Calculated properties

AuRh3Ta4 (space group I4/mmm) by HSE -> calculated band gap 0.00 eV
BaPt2S3 (space group P41212) by HSE -> calculated band gap 2.07 eV
AgAuPd6 (space group C2/m) by HSE -> calculated band gap 0.00 eV
Pd2Au3AgIn3 (space group P-62m) by GGA-PBEsol -> calculated band gap 0.00 eV
Cu2S3SeSiZn (space group Cm) by r²SCAN -> calculated band gap 1.44 eV
yttrium oxysulphate (space group I-42m) by HSE -> calculated band gap 7.04 eV
AlY3Zn (space group Cmcm) by r²SCAN -> calculated band gap 0.00 eV
magnesium metavanadate (space group C2/m), at 8 GPa by DD-r2SCANH -> calculated band gap 4.22 eV
N5ScTi4 (space group C2/m) by r²SCAN -> calculated band gap 0.00 eV
O8Ti3Zr (space group Pm), -2.4% uniaxial strain along [010] by DD-RSH-CAM -> calculated band gap 5.33 eV
C14H28N2O12Zn (space group P-1) by HSE -> calculated band gap 4.20 eV
As4CdSn2Zn (space group I-4), at 4.5 GPa by WC -> calculated band gap 0.00 eV
CrNbO6Sr2 (space group C2/m), +3% uniaxial strain along [010] by CAM-B3LYP (remark: not the ground state) -> calculated band gap 6.58 eV [expt.: unstrained CrNbO6Sr2 (Fm-3m): band gap = 2.36 eV (diffuse reflectance)]
AsP3Se4Y8 (space group R-3m) by r²SCAN -> calculated band gap 0.00 eV
CsPuF3 (space group C2/m) by r²SCAN -> calculated band gap 0.45 eV
2H delafossite copper aluminum dioxide, -3.6% biaxial strain in the (11-20) plane, other dimensions held by HSE -> calculated band gap 3.66 eV